Calculated properties

crystal	symmetry	case	measured	theory	remark	result
Pt6B	C2/c	-	-	r2SCAN	-	closest Pt–B contact distance 2.09 Å
Ca$_{2}$CdSbP	Cmc2$_{1}$	-	-	HSE06	-	calculated energy band gap 1.0 eV
(11$\bar{2}$0) NiAl surface	P3m1	slab thickness = 5.4 Å	NiAl (CsCl structure (B2), Pm-3m): work function = 4.81 eV ((110) face, photoemission low-energy cutoff)	PBEsol	-	WF 4.4 eV
LaFeSi$_{2}$	R$\bar{3}$m	-	-	r2SCAN	-	Fermi-level density of states 0.49 per eV per atom
W$_{2}$CrSe$_{4}$Te$_{2}$	P3m1	uniaxial strain ∥ [0001]: -3.6%	-	LDA+U	not the ground state; doubtful	strain-induced change in total energy 4.628 meV/atom; uniaxial stress σ (positive in tension) -2.135 GPa
RhCo$_{6}$Pt	P$\bar{6}$m2	-	-	PBEsol	-	volume 12 Å^3/atom
Tl$_{2}$CdZnF$_{6}$	P4/mmm	-	-	r2SCAN	-	3d orbital population per Zn atom (occupied states) 10; centroid of the occupied Zn 3d PDOS (E$_{VBM}$ = 0) -3.62 eV; 2p orbital population per F atom (occupied states) 5.7; centroid of the occupied F 2p PDOS (E$_{VBM}$ = 0) -2.61 eV
B-Ta2O5	C2/c	O vacancy, site 8f at 0.11 0.45 0.97	-	HSE06	further charges may be stable	emission linewidth at 300 K for hole capture by the +1 charge state 0.68 eV